First-principles data

- gamma-MoC (P-6m2), +1.5% uniaxial strain along [11-20]: PBEsol room-temperature resistivity 7.9 μΩ-cm; vs measured: unstrained MoC (hexagonal): resistivity 50 μΩ cm
- pyrite-type rhodium diselenide (Pa-3): PBEsol room-temperature resistivity 59.0 μΩ-cm
- CaCuO2 (P4/mmm), +2% biaxial strain in the (100) plane: PBEsol room-temperature resistivity 7.6 μΩ-cm
- trigonal SbAuPdSn (P3m1): PBEsol room-temperature resistivity 14.7 μΩ-cm
- PtCu3 (Pmmm): PBEsol room-temperature resistivity 3.3 μΩ-cm; vs measured: PtCu3 (disordered fcc (A1), Fm-3m): resistivity 1.8 μΩ cm (298 K, phonon part only, residual resistivity subtracted)
- hcp yttrium, -1.5% isotropic strain within the (11-20) plane: PBEsol room-temperature resistivity 49.1 μΩ-cm; vs measured: unstrained Y (P63/mmc): resistivity 57 μΩ cm (298 K)
- rutile iridium dioxide: r2SCAN room-temperature resistivity 8.6 μΩ-cm; vs measured: resistivity 30 μΩ cm (295 K)
- trigonal HfNbCN (P3m1): PBEsol room-temperature resistivity 24.0 μΩ-cm
- fluorite-type CoSi2 (Fm-3m), +1% uniaxial strain along [110]: r2SCAN room-temperature resistivity 9.1 μΩ-cm; vs measured: unstrained CoSi2 (fluorite, Fm-3m): resistivity 15 μΩ cm (298 K, approximate)
- NaZnGe (P4/nmm): PBEsol room-temperature resistivity 19.2 μΩ-cm
- Nb2AsC MAX phase (P6_3/mmc): PBEsol room-temperature resistivity 17.6 μΩ-cm; vs measured: resistivity 130 μΩ cm (211 MAX phase, 300 K)
- tetragonal RaRh2Si2 (I4/mmm): PBEsol room-temperature resistivity 19.1 μΩ-cm